First-principles data

| formula | case | method | result | expt. |
|---|---|---|---|---|
| AlB2-type CrB2 | +1% biaxial strain parallel to (0001) | PBEsol+DMFT | γ 11.670 mJ/(mol K²) | CrB2 (P6/mmm): Sommerfeld coefficient 12.99 mJ/(mol K²) (at a low temperature, from the heat capacity, on a single crystal) |
| wurtzite-stannite MnCu2SiS4 | - | r²SCAN | CV at 50 K 47.2 J/(mol K); CV at 100 K 97.6 J/(mol K); CV at 200 K 153.6 J/(mol K); CV at 298 K 175.2 J/(mol K); CV at 600 K 192.8 J/(mol K); CV at 1000 K 196.8 J/(mol K) | - |